Calculated properties

| formula | symmetry | functional | volume [Å³ per atom] | measured |
|---|---|---|---|---|
| Sr₂NbWO₆ | Fm3̄m, cubic | r2SCAN+U | 13 | - |
| Rb6HgS4 | P63mc | r2SCAN+rVV10 | 33 | - |
| Ra₂YPuO₆ | Fm3̄m, cubic | DFT (r2SCAN) | 17 | - |
| Ti₅Ge₃ | P6₃/mcm, hexagonal | DFT (PBEsol) | 16 | volume 16.06 Å³/atom (diffraction) |